| composition | unit cell volume [Å³], measured |
|---|---|
| Bi12GeO20 (I23, 66 atoms per cell) | 1044 |
| C18H16N4O2S (P1, Z = 1, 150 K, diffraction) | 399.1 |
| Sn (α (grey, cubic), Fd-3m, 8 atoms per cell) | 273.4 |
| Ni2Hg2OF6 (Fd-3m, Z = 8, diffraction) | 1101 |
| KMnAs (P4/nmm, Z = 2, neutron powder diffraction) | 150.2 |
| H7C5SN3O2 (P21/c, Z = 4, 291 K, diffraction) | 758.6 |
| Dy2Co7B3 (P6/mmm, 24 atoms per cell, diffraction) | 281.5 |
| CdF2 (fluorite, Fm-3m, Z = 4, 298 K) | 157.5 |